Calculated properties

formula	symmetry	case	lab value	method	remark	result
TiMg$_{3}$BaN$_{4}$	Cm	-	-	r2SCAN + SOC	-	spin-orbit-induced spin splitting in the valence band 8 meV; spin splitting of the conduction band 16 meV
Ca$_{2}$AsAt	R$\bar{3}$m	-	-	r2SCAN+rVV10	-	average Bader volume of Ca 15.2 Å3; average Bader volume of As 43.7 Å3; average Bader volume of At 52.4 Å3
V$_{6}$HfP$_{4}$	P$\bar{6}$m2	-	-	r²SCAN	-	intensity reflection coefficient at 450 nm 52 %; intensity reflection coefficient at 550 nm 54 %; intensity reflection coefficient at 633 nm 55 %; intensity reflection coefficient at 650 nm 54 %
Pd$_{3}$Ta$_{2}$Se$_{8}$	Pbam	palladium self-interstitial (Pd$_{\mathrm{i}}$), growth conditions giving the lowest defect formation energy	-	r2SCAN with HSE06 band edges	further charges may be stable	ΔH$_{f}$ (E$_{F}$ = E$_{VBM}$ + E$_{g}$/2) 0.64 eV
NbSeO$_{5}$	P1	-	-	r2SCAN+rVV10 and r2SCAN	signs depend on the cell's orientation	e11 coefficient 0.42 C/m²; e12 coefficient 0.19 C/m²; e13 coefficient 0.05 C/m²; e14 coefficient -0.27 C/m²; e15 coefficient 0.03 C/m²; e16 coefficient 0.50 C/m²
Al$_{5}$BN$_{3}$As$_{3}$	P3m1	neutral aluminum vacancy (V$_{\mathrm{Al}}$) (site 5 of 5), supercell of 48 atoms	-	HSE12s	-	electronic DOS in a window of about ±0.4 eV centered on the Fermi energy 0.063 states/eV per atom
Sr5P4	Cmce	-	-	r2SCAN+rVV10	-	C11 97.1 GPa; C12 20.5 GPa; C13 22.1 GPa; C22 98.6 GPa; C23 24.7 GPa; C33 95.5 GPa
TiScNO$_{2}$	I2$_{1}$2$_{1}$2$_{1}$	-	-	MACE-MPA-0+D3(BJ) (machine-learned potential)	-	softest optical mode frequency at q = 0 (negative if unstable) -130.1 cm⁻¹
a-ZnWInO$_{x}$ (Zn:W:In = 78:15:7)	-	-	-	r2SCAN+rVV10	a learned potential made the glass	harmonic heat capacity at 500 K 0.488 J/g·K; harmonic heat capacity at 600 K 0.502 J/g·K
Mn6Co5Ge	Cmmm	-	-	PET-OMat-S (machine-learned potential)	-	softest optical mode frequency at q = 0 (negative if unstable) 97.34 cm⁻¹
FeAsSe	Pmn2$_{1}$	-	-	r²SCAN	-	bulk resistivity times mean free path along the axis where the product is largest 162 ×10⁻¹⁶ Ω m²
SrO2	C2/c	-	-	r2SCAN with HSE06 band edges	only lower bounds	p-type pinning level above the valence band edge 0.09 eV
ZnAs2	Pa-3	-	ZnAs2 (P21/c): formation enthalpy -73.61 kJ/mol (emf of a molten-salt cell)	PET-OMat-S (machine-learned potential)	-	E$_{f}$ 0.12 eV/atom
Y4GaSe2S	P2/m	-	-	r²SCAN	-	Y 4d partial density of states at the Fermi level per eV per Y atom 0.58; Ga 4s partial density of states at the Fermi level per eV per Ga atom 0.003; Ga 4p partial density of states at the Fermi level per eV per Ga atom 0.42; Se 4p partial density of states at the Fermi level per eV per Se atom 0.074; S 3p partial density of states at the Fermi level per eV per S atom 0.049
Ga$_{2}$Pt$_{4}$NiFe	P4/mmm	-	-	r2SCAN + SOC	-	orbital magnetic moment of nickel with spins along c 0.020 μ_B; orbital magnetic moment of platinum with spins along c 0.009 μ_B; orbital contribution to the Pt magnetic moment with spins oriented along the a axis 0.012 μ_B
Fe$_{9}$Ca$_{2}$O$_{13}$	C2/m	-	-	r2SCAN+U	-	average Bader volume of Ca 11.0 Å3; average Bader volume of Fe 8.6 Å3; average Bader volume of O 12.1 Å3